First-principles data

Cd1 O6 S1 Yb2 (P-1, #2) | r2SCAN meta-GGA | D(EF) with spin-orbit interaction: 0.93 per eV per atom
BaBi2O6 (barium bismuth oxide) (P-31m, #162) | r2SCAN meta-GGA | average Bader charge of Ba: 1.71 e | average Bader charge of Bi: 2.58 e | average Bader charge of O: -1.15 e
NbO2 (C2/m) | r2SCAN+rVV10 | cell volume per atom: 11.5 Å3/atom [expt.: NbO2 (I41/a): volume 11.71 Å³/atom (diffraction)]
Pt3Au5 (Cmmm) | r2SCAN meta-GGA | cell volume per atom: 16.6 Å3/atom
intermetallic ZrMn6GaSn5(10-11) surface (P-6m2, #187), outermost layer 2 Sn, subsurface 2 Mn | r2SCAN meta-GGA | workfunction: 4.31 eV
intermetallic Sc2VCo3 (R-3m, #166) | r2SCAN meta-GGA | interband part of Im ε(ω) at a photon energy of 3 eV: 17 | interband part of Im ε(ω) at a photon energy of 5 eV: 8.8
tetragonal lanthanum orthovanadate | r2SCAN meta-GGA | average La vibrational frequency ωav: 137 cm⁻¹ | average V vibrational frequency ωav: 425 cm⁻¹ | average O vibrational frequency ωav: 411 cm⁻¹
Al1 Ga1 Se1 Te3 Zn1 (P1, #1), p-type conduction | HSE06 + SOC | Seebeck coefficient S at T = 600 K and doping concentration 1e+18 cm⁻³: 550 uV/K | Seebeck coefficient S at T = 600 K and doping concentration 1e+19 cm⁻³: 356 uV/K | Seebeck coefficient S at T = 600 K and doping concentration 1e+20 cm⁻³: 193 uV/K | Seebeck coefficient S at T = 600 K and doping concentration 1e+21 cm⁻³: 87 uV/K
intermetallic Ca6PtAu5 (Cmmm, #65) | r2SCAN meta-GGA | interband part of Im ε(ω) at a photon energy of 3 eV: 6.2 | interband part of Im ε(ω) at a photon energy of 5 eV: 5.2
cubic perovskite SrFeO3 (Pm-3m) | r2SCAN meta-GGA | bandwidth of spin-wave excitations: 280 meV
Sm2MnTiO6 (samarium manganese titanium oxide) (P21/c, #14) | r2SCAN+U+rVV10 | cell volume per atom: 12.1 Å3/atom [expt.: volume 12.14 Å³/atom (diffraction)]
intermetallic YAgAu2Zn2 (P-3m1, #164) | r2SCAN meta-GGA (remark: metallic, and in good metals electrons carry most of the heat) | bulk-to-shear modulus ratio: 2.92 | compressional wave velocity: 3.71 km s⁻¹ | shear wave velocity: 1.80 km s⁻¹ | average sound velocity: 2.02 km s⁻¹ | θD: 227 K | glass limit of κ_lat: 0.58 W/m·K